First-principles data

According to PBEsol+D3, spinel HgAl2S4 has a V/N of 19 Å³/atom. Measurements on HgAl2S4 (I-4) find a volume of 22.07 Å³/atom (diffraction). According to r²SCAN, zinc-blende ZnS (F-43m) (+1.5% biaxial strain in the (001) plane) has a V/N of 20 Å³/atom. Measurements on unstrained ZnS (F-43m) find a volume of 19.84 Å³/atom (diffraction). According to r²SCAN, Rb26Si6O25 (P3) has a V/N of 22 Å³/atom. At the PET-OMat-S (machine-learned potential) level, VGeSi (I4mm) shows a V/N of 14 Å³/atom.